First-principles data

[r2SCAN+rVV10] Ruddlesden-Popper Ba2ZrO4 (I4/mmm): formation energy = -3.45 eV/atom
[PBEsol] Al2O3: α-Al2O3 with 1 C and 2 H added, structure 6465e3: energy difference ΔE with respect to the starting configuration = -6.99 eV
[PET-OMat-S+D3(BJ) (machine-learned potential)] YPS4 (I-4): C44 = 19.07 GPa, polycrystalline Poisson's ratio ν (Hill average) = 0.261, longitudinal wave velocity of the polycrystalline aggregate = 4.088 km/s, isotropic aggregate VS = 2.324 km/s, Debye temperature ΘD from the average sound velocity = 273.4 K
[r2SCAN] Sc4Ga13 (Cmmm): volume = 17.5 Å^3/atom
[r2SCAN] LiFePdF6 (P42nm): mass density = 4.41 g cm⁻³, E_coh = 4.08 eV/atom
[r2SCANh] NaCuSe (P4/nmm): volume = 18.7 Å^3/atom; vs measured: volume 19.11 Å³/atom (diffraction)
[r2SCAN] WFeAl4 (F222): largest atomic magnetic moment = 2.36 μB, magnetization = 0.27 T, magnitude of the spin polarization at the Fermi level = 94 %, magnetic energy difference ΔE = E_other − EFM (lowest-energy other order) = 130.9 meV per magnetic atom
[a learned potential, on a structure that the potential relaxed and DFT didn't] Na4V11O19 (P-6m2): MLIP-relaxed volume (no DFT relaxation) = 10.82 Å^3/atom, ΔEf with both energy and relaxation from an ML potential instead of DFT = -2.423 eV/atom, energy relative to competing phases from a machine-learning potential, on a geometry optimized with the potential but not with DFT = 50 meV atom⁻¹
[HSE06] NaAsS2 (P21/c): calculated energy gap = 2.17 eV; vs measured: band gap 2.23 eV
[PET-MAD-S 1.6 (machine-learned potential)] TiWN (P3m1): lowest Γ-point phonon frequency excluding acoustic modes (imaginary reported as negative) = 108.6 cm-1
[PET-OMAD-S (machine-learned potential)] zinc-blende CdSe (remark: without LO-TO splitting): ω_max(Γ) = 167 cm-1; vs measured: zone-centre TO phonon 169 cm⁻¹ (zincblende, 300 K)
[r2SCAN] Mg2ScTaN4 (I-4m2): mass density = 6.48 g cm⁻³, E_coh = 5.83 eV/atom